First-principles data

Ga₃NiLa (#119) / r2SCAN / unscreened Drude plasma frequency ħω_p: 4.64 eV / minimum principal-axis bare plasma energy ħω_p,min: 4.52 eV / lowest plasmon frequency: 13.96 eV / αs (opaque sample): 45 % / T_vis of a 10 nm film: 23 % / hyperbolic bandwidth: 0.00 eV
YTaO4 (Cmc21), -1.5% uniaxial strain along [001] / HSE06+BSE / binding energy E_bind of the lowest momentum-direct exciton: 0.504 eV / energy of the lowest optically active exciton: 4.833 eV / refractive index at 589 nm including excitonic effects: 2.215
GaIr₂Y₂ (#71) / r2SCAN / density of states at the Fermi level: 0.50 per eV per atom
MoWCr₂N₄ (#156) / PBEsol / lattice parameter a: 2.771 Å / lattice parameter c: 21.53 Å
ZnNiCoZr (#216) / r2SCAN / mean density of states in a window of roughly ±0.4 eV centred on EF: 0.707 states/eV per atom
AlBiAg₂S₄ (#31) / r2SCAN / zz component of the Ag electric-field-gradient tensor in its principal axis system: 3.74 ×10²¹ V/m² / EFG asymmetry parameter η at the Ag site: 0.85 / zz component of the Bi electric-field-gradient tensor in its principal axis system: -11.5 ×10²¹ V/m² / EFG asymmetry parameter η at the Bi site: 0.37 / magnitude of the Bi quadrupole coupling constant: 118 MHz / highest zero-field quadrupole resonance frequency of the Bi nuclei: 19.4 MHz
CaN₂ (#139) / r2SCAN / direction-averaged coefficient of linear thermal expansion (CLTE) at 300 K: 19.6 ppm/K / mean linear CTE at 300 K (full QHA): 22.0 ppm/K / electronic thermal expansion coefficient αel: -0.3 ppm/K / Grüneisen parameter γ at 300 K: 1.81 / thermal pressure coefficient at 300 K: 4.6 MPa/K / zero-point volume expansion: 1.21 % of volume
SiAsS (#2) / r2SCAN+D3(BJ) / theoretical smallest direct gap: 2.099 eV
Mo₂Nb₆Hf (#12) / r2SCAN / zz component of the Hf electric-field-gradient tensor in its principal axis system: -6.30 ×10²¹ V/m² / EFG asymmetry parameter η at the Hf site: 0.51 / magnitude of the Hf quadrupole coupling constant: 514 MHz / highest zero-field quadrupole resonance frequency of the Hf nuclei: 107 MHz / zz component of the Mo electric-field-gradient tensor in its principal axis system: 2.43 ×10²¹ V/m² / EFG asymmetry parameter η at the Mo site: 0.06
HgIn2S4 (Fd-3m) / r2SCAN / volume per atom: 23 Å³/atom; vs observed: volume 22.57 Å³/atom (diffraction)
CdLi₂GeSe₂Te₂ (#42), biaxial ε∥ = +1%, (010) plane / PBEsol / lowest Γ-point phonon frequency excluding acoustic modes (imaginary reported as negative): 38.45 1/cm
Al₂CS (#122), nitrogen substituting for sulfur / the study of a defect (r2SCAN, against HSE06's band edges, with one trapped carrier's self-interaction removed) / E_f(defect) at EF = (EV + EC)/2 for the most favorable chemical potentials: 2.25 eV
Ga2SbP (I-42d) / r2SCAN shifted to the HSE06 gap / long-wavelength limit of the optical refractive index n∞: 3.36 / high-frequency dielectric constant: 11.3 / refractive index n (λ = 589 nm): 4.02 / birefringence Δn at long wavelengths: 0.012 / optical birefringence at 589 nm: 0.003 / E_onset (direct absorption, α = 1/μm): 1.75 eV
Cd3ZnTe4 (I-42m) / r2SCAN+rVV10 and r2SCAN (remark: signs depend on the cell's orientation) / piezoelectric constant e14: -0.07 C/m2 / piezoelectric constant e36: -0.06 C/m2
Zn₄AgCu (#123) / r2SCAN / formation enthalpy: 0.0 eV/atom
MoO₂ (#62) / r2SCAN / volume per atom: 11 Å³/atom; vs observed: MoO2 (P21/c): volume 10.96 Å³/atom (diffraction)
Zr₃SSe₅ (#156), biaxial ε∥ = +1%, (0001) plane / DSH / theoretical smallest direct gap: 1.835 eV
Be₅La₄B₁₁O₂₇F (#1) / HSE06 with spin-orbit coupling / theoretical Eg: 7.3 eV
IrRh₄Mg₅ (#123) / r2SCAN / unscreened Drude plasma frequency ħω_p: 7.10 eV / minimum principal-axis bare plasma energy ħω_p,min: 6.68 eV / lowest plasmon frequency: 15.39 eV / −ε1/ε2 at 633 nm: 0.64 / αs (opaque sample): 29 % / T_vis of a 10 nm film: 39 %
L12 SnPd₃ / RPBE / formation enthalpy: -0.5 eV/atom
AlAg₄Mg₃ (#139) / r2SCAN / wavelength at the reflectance minimum: 700 nm / reflectivity at the bottom of the spectral dip: 54 %
LaSi₂ in contact with Ga₂AsSb(001) / r2SCAN with HSE06 band edges (remark: this method failed a lab check: a barrier's change between two contacts on one III–V crystal; this method failed a lab check: a barrier's change between two nitrides or other such compounds on Si or Ge) / ΦBn: 0.00 eV / ΦBp: 0.42 eV
LaYTe6 (Amm2) / r2SCAN+rVV10 / 400–700 nm absorption cross section per volume of a sphere in water in the small-particle limit: 24 μm²/μm³ / 700–1350 nm absorption cross section per volume of a sphere in water in the small-particle limit: 1.9 μm²/μm³
Zn₄Ag₂Cu₃ (#12) / r2SCAN / mean atoms-in-molecules (AIM) basin volume for Cu: 13.0 Å3 / mean atoms-in-molecules (AIM) basin volume for Ag: 16.8 Å3 / mean atoms-in-molecules (AIM) basin volume for Zn: 12.8 Å3